First-principles data

| crystal | symmetry | method | remark | result | measured |
|---|---|---|---|---|---|
| tetragonal BNbO₄ | I4₁/amd, tetragonal | first-order quasi-harmonic phonons in HSE06 (with r2SCAN's k-mesh correction) | - | orientationally averaged CLTE at T = 300 K calculated with HSE06 3.3 ×10⁻⁶ K⁻¹; mean linear thermal expansion coefficient from 300 to 1000 K calculated with HSE06 4.7 ×10⁻⁶ K⁻¹; thermodynamic Grüneisen parameter at 300 K calculated with the HSE06 hybrid functional 0.96; HSE06-calculated thermal pressure slope αV·KT at 300 K 2.65 MPa/K; HSE06 bulk modulus (Reuss average) at 300 K 268.7 GPa; HSE06 isobaric heat capacity at 300 K 88.8 J/(mol K) | - |
| ZnF2 | Pbcn | first-order quasi-harmonic phonons in HSE06 (with r2SCAN's k-mesh correction) | - | orientationally averaged CLTE at T = 300 K calculated with HSE06 11.6 ×10⁻⁶ K⁻¹; mean linear thermal expansion coefficient from 300 to 1000 K calculated with HSE06 13.2 ×10⁻⁶ K⁻¹; thermodynamic Grüneisen parameter at 300 K calculated with the HSE06 hybrid functional 1.08; HSE06-calculated thermal pressure slope αV·KT at 300 K 3.36 MPa/K; HSE06 bulk modulus (Reuss average) at 300 K 92.7 GPa; HSE06 isobaric heat capacity at 300 K 66.3 J/(mol K) | ZnF2 (P42/mnm): linear thermal expansion coefficient 9.8 10⁻⁶/K, Grüneisen parameter 0.97, heat capacity 65.65 J/(mol K) (298.15 K); ZnF2 (rutile, P42/mnm): bulk modulus 109.57 GPa (298 K, isothermal, Hill average of single-crystal constants, ultrasonic pulse) |
| kyanite (Al₂O₅Si) | - | first-order quasi-harmonic phonons in HSE06 (with r2SCAN's k-mesh correction) | - | orientationally averaged CLTE at T = 300 K calculated with HSE06 5.5 ×10⁻⁶ K⁻¹; mean linear thermal expansion coefficient from 300 to 1000 K calculated with HSE06 7.4 ×10⁻⁶ K⁻¹; thermodynamic Grüneisen parameter at 300 K calculated with the HSE06 hybrid functional 1.10; HSE06-calculated thermal pressure slope αV·KT at 300 K 3.03 MPa/K; HSE06 bulk modulus (Reuss average) at 300 K 182.3 GPa; HSE06 isobaric heat capacity at 300 K 123.2 J/(mol K) | linear thermal expansion coefficient 8.33 10⁻⁶/K (single crystal, 298 to 1073 K, single-crystal XRD of Winter and Ghose), bulk modulus 183 GPa (kyanite, powder, 298 K, isothermal, pressure derivative fixed at 4, X-ray compression), heat capacity 121.8 J/(mol K) (kyanite, 298 K); Al2O5Si (andalusite, Pnnm): Grüneisen parameter 1.283 (298 K) |
| rhombohedral SbSiTe₃ | R3̄, rhombohedral | first-order quasi-harmonic phonons in HSE06+D3 (with r2SCAN's k-mesh correction) | relaxed again to a c axis 9% shorter than its try's | orientationally averaged CLTE at T = 300 K calculated with HSE06 10.6 ×10⁻⁶ K⁻¹; thermodynamic Grüneisen parameter at 300 K calculated with the HSE06 hybrid functional 0.74; HSE06 isobaric heat capacity at 300 K 118.0 J/(mol K); HSE06-calculated thermal pressure slope αV·KT at 300 K 0.97 MPa/K | - |